{"compound": "AgCuBr2Cl2", "space_group": "C2", "method": "LDA", "remark": "not the ground state; doubtful", "volume [Å³ per atom]": 22}
{"compound": "Tl2O", "space_group": "R-3m", "method": "PBE0", "volume [Å³ per atom]": 24, "measured": "volume = 22.51 Å³/atom (diffraction)"}
{"compound": "BaVSe3", "space_group": "Cmc21", "method": "r2SCAN+rVV10", "volume [Å³ per atom]": 25, "measured": "BaVSe3 (P63/mmc): volume = 24.87 Å³/atom (diffraction)"}
{"compound": "ZnPt2", "space_group": "Fd-3m", "method": "HSE06", "volume [Å³ per atom]": 17}